First-principles data

| Crystal | Symmetry | System | Theory | Remark | Result | measured |
|---|---|---|---|---|---|---|
| Ba$_5$Os$_3$O$_{15}$Cl | P6$_3$cm, no. 185 | - | r2SCAN shifted to the HSE06 gap | - | theoretical absorption edge offset above E$_g$ 0.15 eV; direct-transition absorption onset at α = 10 × 10⁴ cm⁻¹ 4.44 eV; direct optical absorption coefficient α at λ = 589 nm 0.00 per μm; ideal PCE at 0.5 μm absorber thickness (direct transitions only) 9.0 % | - |
| Li$_6$CoCl$_8$ Suzuki phase | - | - | r2SCAN+U | - | cell volume per atom 17.9 Å³ per atom | volume = 17.99 Å³/atom (diffraction) |
| RbFeHfS$_3$ | P$\bar{1}$, no. 2 | - | r²SCAN | - | mean Bader atomic volume of rubidium 26.8 Å^3; mean Bader atomic volume of iron 12.3 Å^3; mean Bader atomic volume of hafnium 12.5 Å^3; mean Bader atomic volume of sulfur 28.5 Å^3 | - |
| YMgGe | Pnma, no. 62 | - | r²SCAN | - | formation energy -0.70 eV/atom | - |
| Cr$_4$B | Cmcm, no. 63 | - | r²SCAN | - | cell volume per atom 11.0 Å³ per atom | - |
| HfO$_2$–crystalline Sc interface, with 2 interfacial O atoms per nm² | - | - | r²SCAN | a learned potential made the glass | workfunction of the detached gate metal 3.345 eV; unrelaxed work of separation 4.549 J m-2 | - |
| melt-quenched amorphous W$_{0.6}$Si$_{0.4}$ | - | - | r²SCAN | a learned potential made the glass; not converged | absolute Seebeck coefficient at 300 K -1.3 μV K⁻¹ | - |
| Sc$_{39}$N$_{34}$ | P$\bar{3}$m1, no. 164 | - | r²SCAN | - | calculated density 4.12 g/cm3 | - |
| Ca$_3$Au$_2$Bi$_2$ | Cmmm, no. 65 | (010) face, outermost layer Ca, subsurface Au | r2SCAN+rVV10 | - | E$_{vac}$ − E$_F$ 2.91 eV | - |
| EuGd$_2$Te$_4$ | P2/m, no. 10 | - | r2SCAN+U | - | site-averaged Eu spin moment (incl. induced contributions) 6.96 μ_B | - |
| Rh5PtAl6 | Cmmm | - | r2SCAN+rVV10 | - | theoretical band-gap energy 0.00 eV | - |
| Na$_2$NpPuCl$_8$ | P2/m, no. 10 | - | r2SCAN+rVV10 | - | net magnetic moment μ 0.75 μ_B/atom | - |
| ordered Sn$_{0.25}$Si$_{0.25}$Ge$_{0.5}$ | Pmm2, no. 25 | - | HSE | - | theoretical largest eigenvalue gap in the neighborhood of the Fermi level 0.334 eV; theoretical energy gap between occupied and unoccupied states 0.334 eV | - |
| Hf$_4$TaFe$_5$ | P4/mmm, no. 123 | - | r²SCAN | - | largest on-site spin moment (sphere-integrated) 1.35 μ_B | - |
| YScAu$_4$ | P4/mmm, no. 123 | - | r²SCAN | - | ε″ (interband, 0.5 eV) 11; ε″ (interband, 0.75 eV) 8.9; ε″ (interband, 1 eV) 10; ε″ (interband, 1.25 eV) 13; ε″ (interband, 1.5 eV) 16; ε″ (interband, 2 eV) 23 | - |
| SiO$_2$ | C222$_1$, no. 20 | n-type carriers | HSE06 + spin-orbit coupling | - | thermoelectric power (TEP) at 300 K with doping of 1e+18 per cubic centimetre -417 μV K⁻¹; thermoelectric power (TEP) at 300 K with doping of 1e+19 per cubic centimetre -225 μV K⁻¹; thermoelectric power (TEP) at 300 K with doping of 1e+20 per cubic centimetre -74 μV K⁻¹ | - |